compound, symmetry, system, experiment, functional, remark, static k value
spinel germanium(IV) nitride, -, at a pressure of 2.5 GPa, Ge3N4 (phase not stated): static permittivity = 6.5 (film), r²SCAN, -, 14.5
CsMgI3 (cesium magnesium iodide), #194, -, -, r2SCAN and r2SCAN+rVV10, -, 8.2
Tl2Nb6VCl18, #148, -, -, r2SCAN+U and HSE06, -, 12.1
Be2PN3, #36, -, -, PBEsol, -, 8.9
CaY2Te4, P2/m, -, -, r2SCAN and r2SCAN+rVV10, -, 14.4
Bi2CoPdO6, #14, -, -, r2SCAN+U and HSE06, -, 35.6
Cd2GeSiAsP3, P1, -, -, PBEsol, doubtful, 15.0
MgCd2Se2Te, #44, -, -, PBEsol, doubtful, 9.9
wolframite nickel(II) tungstate, -, -, "static permittivity = 13.6 (298 K, epsilon22 component, 5-500 kHz)", "r2SCAN+D3, with HSE06's ε∞", -, 14.8
Zn2Sn3O8, #12, -, -, r²SCAN, -, 11.7
Y2In2AlN5, R-3m, -, -, PBEsol, -, 37.2
monoclinic lanthanum tantalate, #14, -, "static permittivity = 21.2 (monoclinic P21/c, ceramic, 300 K, infrared reflectivity fit)", r2SCANh, -, 53.3
Ba2ScAuO4, #123, in the unit cell of Ba2ScAgO4, -, r²SCAN, -, 19.6
Ba5SrS2Se4, #12, -, -, r²SCAN, -, 13.0
Na2CdZn3AlGaSe8, P1, -, -, PBEsol, -, 9.4
wurtzite GeSi, P63mc, -, -, r²SCAN, -, 12.6
Ag2PtF6, R-3, -, -, PBEsol, -, 7.3
Na4GaICl4, #12, -, -, r²SCAN, -, 17.4
CdCN3H6I3, #9, -, -, r2SCAN and r2SCAN+rVV10, -, 6.3
rhombohedral perovskite LaCuO3, -, -, -, PBEsol+U, -, 48.6
LaNbO3(TeO3), P-1, -, -, HSE06, -, 16.5
Be2SrAs2, #164, -, -, PBEsol, doubtful, 16.3
anticotunnite sodium sulphide, -, -, Na2S (Fm-3m): static permittivity = 5, r²SCAN, -, 9.8
Ba2SrO3, #71, -3% [010] uniaxial strain, -, r²SCAN, -, 57.1
rhombohedral LaAlO3, R-3c, -1.5% biaxial strain in the (0001) plane, "unstrained LaAlO3 (R-3c): static permittivity = 23.4 (single crystal, microwave)", SG4, -, 26.3
TlTbS2, #166, -, -, r2SCAN and r2SCAN+rVV10, -, 21.9
InGaAlP3, #44, -, -, PBEsol, -, 12.4
chalcopyrite lithium indium selenide, #122, -, "LiInSe2 (orthorhombic, Pna21): static permittivity = 8.5", PBEsol, -, 9.0
BaHo2CuO5, #62, -, "static permittivity = 15.3 (ceramic, microwave frequency)", BLYP, -, 24.1
BaAl2O4 (barium monoaluminate), #40, +1% (001) biaxial strain, -, PBEsol, -, 11.8
YBi3O6, #148, -, -, r²SCAN, -, 35.8
Cs5K3S2Se2, Cm, -, -, PBEsol, -, 7.1